## tetragonal lithium gallium oxide LiGaO₂ (space group I4₁/amd)
WC results
volume: 8.9 Å³ per atom
experimental value: LiGaO2 (Pna21): volume 10.75 Å³/atom (diffraction)

## PoSe2 (space group P-3m1)
vdW-DF-cx results
theoretical band gap: 0.11 eV

## WMo3Te8 (space group Pmm2)
optB86b-vdW results
remark: doubtful
mean electron effective mass: 0.55 electron masses

## tetragonal iron iridium hydride Fe₂Ir₂H (space group I4/mmm), double counting: fixed, kelvin: 600
PBEsol+DMFT at 600 K with a fixed double counting results
magnetic ions' share of the states at the poorer edge of the gap by DMFT, taken as 0 if there is no gap or a wide band sets it: 0.0 %

## orthorhombic indium bromide InBr₂ (space group Pnna)
r2SCAN+rVV10 with independent particles and HSE06's gap results
absorption coefficient at 589 nm: 0.00 per μm

## Ni3S2 (space group Cmcm)
PBEsol+DMFT at 600 K with a fixed double counting results
magnetic ions' share of the states at the poorer edge of the gap by DMFT, taken as 0 if there is no gap or a wide band sets it: 0.0 %

## Li4MgSeS2 (space group R-3m)
HSE06 hybrid DFT results
theoretical least direct gap: 4.23 eV
density: 2.46 g/cm³
energy above competing phases: 36 meV/atom

## SbAs3Te6 (space group P3m1)
optB86b-vdW results
density: 6.23 g/cm³
energy above competing phases: 16 meV/atom

## tetragonal vanadium rhenium fluoride VReF₆ (space group P4/m)
r2SCAN+U results
formation energy: -2.54 eV per atom

## rhombohedral CaCdC₂O₆ (space group R3̄)
DFT (PBEsol) results
hole mass (harmonic mean over directions): 1.959 m_e
shear modulus (Hill average): 33.13 GPa
Young's modulus (Hill average): 88.62 GPa
elastic constant C11: 169.7 GPa
elastic constant C12: 81.65 GPa

## α-Y₂TiO₅
HSE06 hybrid DFT results
theoretical band gap: 5.26 eV

## Mg2SnGeO6 (space group R3)
DFT (PBEsol) results
mean electron effective mass: 0.32 electron masses

## L12 LaSn₃, at the lattice parameters of LaPb₃
r2SCAN meta-GGA results
remark: doubtful
mean Fermi velocity: 5.925 10⁵ m/s

## LuAgSe2 (space group P212121)
DD-r2SCANH with spin-orbit coupling results
theoretical band gap: 2.33 eV

## trigonal barium gallium hydride BaGa₂H (space group P3m1)
r2SCAN meta-GGA results
largest atomic moment: 0.16 μB
magnetisation: 0.00 T
size of the spin polarisation at Fermi level: 0.0 %
lead of parallel spins over the best other order: -34 meV per magnetic atom

## orthorhombic PbP₂O₇ (space group P2₁2₁2₁), compare: mixture
RPBE against the same mixture results
energy in RPBE above the mixture of its competing phases: 123 meV per atom